First-principles data

According to r2SCAN meta-GGA, B1 Ni4 Si1 (Pnma, No. 62) has an average imaginary part of the interband relative permittivity (800–2500 nm) of 27.
At the r2SCAN with spin–orbit coupling level, hole transport in Ca1 Ge1 Mg1 (P-62m, No. 189) (remark: The undoped crystal's own electrons and holes change the coefficient by 10 μV/K or more up to 10¹⁸ per cm³ at 300 K, up to 10¹⁹ at 600 K and up to 10²⁰ at 900 K, and the second set's often at heavier doping and lower temperature too. Those values, of which some even have their sign reversed, hang on the gap, and on giving electrons and holes the same relaxation time. r2SCAN usually makes a gap too narrow. HSE06 gives these bands a gap of 0.24 eV) shows a Seebeck coefficient α for a doping density of 1e+18/cm³ at 300 K of 147 uV/K, a Seebeck coefficient α for a doping density of 1e+19/cm³ at 300 K of 168 uV/K, a Seebeck coefficient α for a doping density of 1e+20/cm³ at 300 K of 64 uV/K and a Seebeck coefficient α for a doping density of 1e+21/cm³ at 300 K of 33 uV/K.
According to r2SCAN+rVV10, C8H20Br2CoO6 (P-1, No. 2) has an average phonon frequency of the Co atoms of 185 cm-1, an average phonon frequency of the H atoms of 1701 cm-1, an average phonon frequency of the C atoms of 828 cm-1, an average phonon frequency of the O atoms of 504 cm-1 and an average phonon frequency of the Br atoms of 95 cm-1.
At the HSE06 hybrid DFT level, Ag2 Au3 Sn1 (R32, No. 155) (on the lattice of Au3In2Sn) shows a density of states within about 0.2 eV of the Fermi energy of 0.322 states/eV per atom.
At the HSE06+D3(BJ) level, Nb3 S8 Se1 (C2/m, No. 12) shows a density of states within about 0.4 eV of the Fermi energy of 0.395 states/eV per atom.
According to r2SCAN meta-GGA, Cr1 Ru3 (P63/mmc, No. 194) has a modulus of the ruthenium nuclear quadrupole coupling e²Qq/h of 4.61 MHz and a highest ν_NQR(Ru) of 1.33 MHz.
According to r2SCAN meta-GGA, B1 Fe2 Mo1 (Cmcm, No. 63) has a N(EF) of 0.50 per eV per atom.
According to rVV10, Fe1 S5 Te1 V2 (Cm, No. 8) has a cell parameter a of 12.55 angstrom, a cell length b of 3.168 angstrom, a length of lattice vector c of 9.697 angstrom, a calculated density of 4.283 g cm⁻³, a nearest-neighbor distance averaged over all atoms of 2.350 angstrom and a lattice angle β of the conventional cell of 116.3 deg.
According to r2SCAN meta-GGA, TmNi2P2 (I4/mmm) has a plasma frequency ωp of 4.22 eV, an rms Fermi velocity ⟨v_F²⟩^(1/2) of 5.76 ×10⁵ m/s, a product of resistivity and mean free path of 16.3 ×10⁻¹⁶ Ω m², a smallest principal plasma frequency of 4.03 eV, a ħω_p (max) of 4.57 eV and a figure of merit ρλ along the optimal transport axis of 13.8 ×10⁻¹⁶ Ω m².
At the r2SCAN meta-GGA level, La2Rh3PdGa4 (P-4m2) shows a ΔEf of -0.9 eV per atom.
According to r2SCAN+rVV10 fit to orders, Monte Carlo, Cd2Zn5Fe2S10 (Pma2) (transition: Curie) has a TC (energy-mapping method) of 374 K.
According to GGA-PBEsol, Ge1 Mg6 O8 (Fm-3m, No. 225) (-4.5% biaxial strain in the (001) plane) (remark: without LO-TO splitting) has a highest-frequency Γ mode without LO–TO splitting of 652 cm-1.
Experimentally, N3 Sb1 Zn2 (alloy, P63mc) has a band gap of 1.55 eV (film, 4.25 K, near-band-edge photoluminescence). According to r2SCAN+rVV10, N3 Sb1 Zn2 (Cc, No. 9) has a calculated band gap Eg of 0.4 eV.
According to GGA-PBEsol, Hf5Ni3 (P4/mmm) has a calculated density of 13.07 g cm⁻³, a nearest-neighbor distance averaged over all atoms of 2.728 angstrom, a cell parameter a of 3.143 angstrom, a length of lattice vector c of 13.74 angstrom and an average distance from the Hf site to its first coordination shell of 2.981 angstrom.
According to revTPSS, matlockite-type SrClF (P4/nmm, No. 129) has a ΔEf of -3.3 eV per atom.
At the r2SCAN meta-GGA level, Ga2 Sr1 Zn6 (P4/mmm, No. 123) shows a ρ × λ (worst axis) of 13.6 ×10⁻¹⁶ Ω m².
According to r2SCAN+rVV10, amorphous Sn69In24Al7 oxide (remark: a learned potential made the glass) has a mass density (ρ) of 6.43 g cm⁻³.
At the HSE06 hybrid DFT level, Hf1 Pt2 Ti1 W2 (Imm2, No. 44) shows a ΔEf of -0.3 eV per atom.
At the r2SCAN meta-GGA level, BaMgPd2In4 (Amm2) shows a ħω_p (intraband, unscreened) of 4.17 eV, an unscreened plasma energy (minimum over polarisation directions) of 3.66 eV, a lowest plasmon energy of 11.29 eV, a localised surface plasmon Q factor (−ε1/ε2) for 633 nm light of 0.43, a solar absorptance at zero transmittance of 36 % and a daylight transmittance of a 10 nm film of 24 %.
At the r2SCAN meta-GGA level, Ca1 Pd6 Y1 (P-6m2, No. 187) shows a Vzz(Ca) of 0.14 ×10²¹ V/m², a calcium electric field gradient (EFG) asymmetry parameter of 0.00, a modulus of the calcium nuclear quadrupole coupling e²Qq/h of 0.134 MHz, a highest ν_NQR(Ca) of 0.029 MHz, a Vzz(Y) of -0.29 ×10²¹ V/m² and an yttrium electric field gradient (EFG) asymmetry parameter of 0.00.
According to r2SCAN meta-GGA, Cl4 Li6 O1 (R-3c, No. 167) has a mean atoms-in-molecules (AIM) charge on Li of 0.90 e, a mean atoms-in-molecules (AIM) charge on O of -1.73 e and a mean atoms-in-molecules (AIM) charge on Cl of -0.92 e.
At the HSE06 hybrid DFT level, ordered Cs1.5Rb0.5Se (Fmmm, No. 69) shows a calculated density of 3.644 g cm⁻³, a nearest-neighbor distance averaged over all atoms of 3.593 angstrom, a cell parameter a of 11.82 angstrom, a cell length b of 11.85 angstrom and a length of lattice vector c of 16.72 angstrom.
According to a learned potential, on a structure that the potential relaxed and DFT didn't, Cl4 K1 Nb1 O2 W1 (Pmm2, No. 25) has a MLIP-relaxed volume (no DFT relaxation) of 20.84 Å³ per atom, a formation energy from a machine-learning potential on its own relaxed structure without DFT relaxation of -1.737 eV per atom and a ML-potential decomposition energy (negative if stable, structure relaxed by the potential and not by DFT) of 166 meV/atom.
According to r2SCAN+rVV10, Sn3Bi4 (P-43m) has a mean energy of the filled bismuth 6p states measured from the valence band edge of -2.31 eV.